Compound; Space group; Case; expt.; Functional; Cell volume per atom [A^3/atom]
Br1 Ca2 Cd1 I5; Cm; -; -; r2SCAN+D3(BJ); 38
RbIBr2; R-3m; -; -; PBEsol+D3; 49
ordered Zr0.5Ti0.5Se2; P2/m; -; volume 23.13 Å³/atom (diffraction); vdW-DF3-opt2; 23
alpha-Cd3P2; -; -; Cd3P2 (Pn-3m): volume 22.25 Å³/atom (diffraction); MS2; 23
Au1 C2 Rb1; P42/mmc; -; -; hybrid DFT (HSE06); 28
Ge2 N2 O1; Cmc21; uniaxially strained by +2% along [010]; unstrained Ge2 N2 O1 (Cmc21): volume 13.68 Å³/atom (diffraction); DFT (r2SCAN); 14
As2 Cs1 Cu3 K2; R-3m; -; -; hybrid DFT (HSE06); 27
O12 Os3 Ta1 Tl4; C2; -; -; r2SCAN+rVV10; 14